Simulation summary

compound	space group	system	theory	remark	result	observed
tetragonal LaVO4	-	Pt dopant on a vanadium site (Pt_{V}), doped with 25% platinum	optB88-vdW	-	net spin magnetic moment per cell 1 Bohr magnetons; maximum atom-resolved spin moment 0.404 Bohr magnetons	-
c-BP	-	-	r2SCAN with the gap of HSE06, with independent particles	-	film extinction coefficient at 365 nm 0.00; optical constant n of the film at a wavelength of 365 nm 3.20	-
AuSe	C2/m	-	PET-OMat (a learned potential that was trained on PBE), at its own relaxed structure and not DFT's	-	mean atomic volume 31.7 Å3/atom	volume = 23.02 Å³/atom (diffraction)
Ba2Pd6BiTe	C2/m	-	r2SCAN+rVV10	-	Bi 6p PDOS per atom integrated over occupied states 3.7; barycentre of the filled part of the Bi 6p band referenced to the Fermi energy -3.25 eV; Te 5s PDOS per atom integrated over occupied states 1.7; barycentre of the filled part of the Te 5s band referenced to the Fermi energy -12.69 eV; Te 5p PDOS per atom integrated over occupied states 4.4; barycentre of the filled part of the Te 5p band referenced to the Fermi energy -4.40 eV	-
polar orthorhombic HfO2	Pca2_1	Zr dopant on a Hf site adjacent to the O self-interstitial (Zr_{Hf}–O_{i})	HSE06	the host may rearrange around Zr_Hf–O_i(+2); the host may rearrange around O_i(+2)	pairing energy for Fermi level at the host's own trapped hole's level (positive = bound) -0.07 eV	-
RbKSe	F-43m	-	HSE06	-	calculated minimum vertical gap between the valence and conduction bands 3.03 eV	-
CaPdAg3	P21/m	-	r2SCAN	-	lightness (L*) 81; colour parameter a* 5; color parameter b* 9; metric chroma C*ab 10	-
In2S3	R-3c	-	r2SCAN	-	bulk modulus B 83 GPa	In2S3 (I41/amd): bulk modulus = 57 GPa (powder, 300 K, synchrotron X-ray diffraction in a diamond anvil cell)
TaNi2Te2Se	P2_1/m	-	r2SCAN+rVV10	-	Fermi-level density of states g(EF) in the presence of SOC 0.49 per eV per atom	-
YFe2BC	Cmcm	-	r2SCAN	-	mean Bader charge on yttrium atoms 1.81 e; mean Bader charge on iron atoms 0.33 e; mean Bader charge on boron atoms -0.92 e; mean Bader charge on carbon atoms -1.55 e	-
GaN	-	K dopant on a Ga site (KGa)	HSE06	-	E_ZPL (electron capture, initial charge -1) 1.62 eV; Franck-Condon shift dFC for capture of an electron by a center of charge -1 0.74 eV; average phonon energy for electron capture in charge state -1 56 meV; lower limit on the Huang–Rhys factor for electron capture by a center of charge -1 13.1; classical energy barrier to non-radiative electron capture by the defect in charge state -1 0.27 eV; luminescence band maximum for radiative capture of an electron by the defect with charge -1 0.89 eV	-
UNCl	P4/nmm	-	r2SCAN+U and PBEsol+U	-	high-frequency dielectric constant 6.79; ε0 − ε∞ 27.4; index of refraction 2.61; birefringence Δn 0.309; reflectance in the transparent region below the gap 0.198; electronic part of the polarisability (αel) 8.63 Å³ per formula unit	-
Pb3O4	Pbam	-	optB88-vdW	-	directionally averaged hole effective mass (harmonic mean) 0.750 m_0	-
TiF4	I4/mmm	(112) surface	r2SCAN+rVV10	perhaps lowered by a distortion	E_surf 0.26 J/m2	-
RbBa2CrCl8	P-1	-	r2SCAN+U+rVV10 shifted to the HSE06 gap	-	refractive index at 589 nm in a direction 30° from the b axis 1.80; real part of the refractive index at 589 nm with the electric field 22° off the a axis 1.83; principal index of refraction at λ = 589 nm with vibration direction 18° from c 1.85	-
C24H30S2Se4	P-1	-	r2SCAN+rVV10	-	C–H nearest-neighbor distance 1.08 Å; nearest-neighbour C–C distance 1.37 Å; C–S nearest-neighbor distance 1.71 Å; C–Se nearest-neighbor distance 1.91 Å	-
YNiSb	F-43m	-	r2SCAN	-	shear modulus 61.2 GPa; Young's modulus (Y) 152 GPa; Poisson ratio (ν) 0.24; mass per unit volume 7.05 g/cm^3; bulk modulus −V(∂P/∂V) 98.0 GPa; Ranganathan–Ostoja-Starzewski anisotropy index 0.24	-
ordered Mg0.2Hg0.8S	P3m1	-	r2SCAN+rVV10	-	slope of ω(P) for the highest-energy phonon 7.7 cm-1/GPa; γi of the highest-frequency mode 1.25; lowest mode Grüneisen constant from 50 cm-1 upwards -2.3; K 61 GPa	-
InAsTe3	P21/m	-	r2SCAN+SOC	The undoped crystal's own electrons and holes change the coefficient by 10 μV/K or more up to 10²⁰ per cm³ at 300 K, up to 10²¹ at 600 K and up to 10²¹ at 900 K, and the second set's often at heavier doping and lower temperature too. Those values, of which some even have their sign reversed, hang on the overlap, and on giving electrons and holes the same relaxation time. r2SCAN can close a real gap. HSE06 gives these bands a gap of 0.09 eV	undoped Seebeck coefficient at room temperature in the density-of-states scattering model -83 uV/K; undoped Seebeck coefficient at 600 K in the density-of-states scattering model -52 uV/K; undoped Seebeck coefficient at 900 K in the density-of-states scattering model -49 uV/K	-
Lu6Ge4O17	P2/c	-	r2SCAN	-	vibrational free energy at 50 K 67 meV atom⁻¹; vibrational free energy at 100 K 65 meV atom⁻¹; vibrational free energy at 200 K 55 meV atom⁻¹; vibrational free energy at 298 K 37 meV atom⁻¹; vibrational free energy at 600 K -54 meV atom⁻¹; vibrational free energy at 1000 K -229 meV atom⁻¹	-
Y2ScP3	I4/mmm	-	r2SCAN	-	absorption cross section per unit volume of a small sphere in water from 400 to 700 nm 13 μm²/μm³; absorption cross section per unit volume of a small sphere in water from 700 to 1350 nm 4.0 μm²/μm³	-
MgTiV(PO4)3	Cc	-	r2SCAN+U	-	magnesium electric field gradient (Vzz) -1.00 ×10²¹ V/m²; EFG asymmetry (Mg) 0.20; Mg quadrupolar coupling constant CQ (absolute value) 4.79 MHz; maximum magnesium nuclear quadrupole resonance (NQR) frequency 1.43 MHz; titanium electric field gradient (Vzz) -0.45 ×10²¹ V/m²; EFG asymmetry (Ti) 0.60	-
Ta3Mn deposited on SiO2	-	-	r2SCAN with HSE06 band edges	a learned potential made the glass; doubtful	hole Schottky barrier 5.28 eV	-
Pu2RuAg	P4/mmm	-	r2SCAN	-	ΔHf -0.21 eV per atom	-
BaHgCdBr6	P312	-	r2SCAN+rVV10	-	electron effective mass in the ab plane 0.56 m_0; effective mass of electrons along the crystallographic c axis 0.48 m_0	-
film of Tl(0001) on anti-CdI2-structured Ta2C(01−12)	-	-	r2SCAN+rVV10	-	work of separation W_sep 2.20 J/m2; work of adhesion (capped at twice the metal surface energy) 0.94 J/m2; contact angle 0 degrees; equilibrium interfacial distance d0 1.93 Å	-
Cu4PtO5	P2/m	-	HSE06	-	calculated bandgap 0.00 eV	-
K4U3PuO12	C2/m	-	r2SCAN+U	-	mean Bader charge on potassium atoms 0.85 e; mean Bader charge on uranium atoms 2.89 e; mean Bader charge on plutonium atoms 2.48 e; mean Bader charge on oxygen atoms -1.22 e	-
BaIn2	Imma	-	HSE03	-	calculated bandgap 0.00 eV	-
Cs2ReI5Br	I4mm	-	r2SCAN+rVV10	-	⟨μ_spin(Re)⟩ including induced moments 3 Bohr magnetons	-
WCr	Imma	(001) surface, 17.0 Å slab	r2SCAN	-	mean density of states in a window of roughly ±0.2 eV centred on EF 0.630 states/eV per atom	-
BeAl2SiO6	P2_1/c	-	r2SCAN+rVV10	-	shear modulus 142 GPa; Young's modulus (Y) 351 GPa	-